Neodymium
First ionization energy: 533 kJ/mol

Gadolinium
First ionization energy: 593 kJ/mol

Ruthenium
First ionization energy: 710 kJ/mol

Lithium
First ionization energy: 520 kJ/mol

Plutonium
First ionization energy: 581 kJ/mol

Boron
First ionization energy: 801 kJ/mol

Indium
First ionization energy: 558 kJ/mol

Bismuth
First ionization energy: 703 kJ/mol

Platinum
First ionization energy: 864 kJ/mol

Polonium
First ionization energy: 812 kJ/mol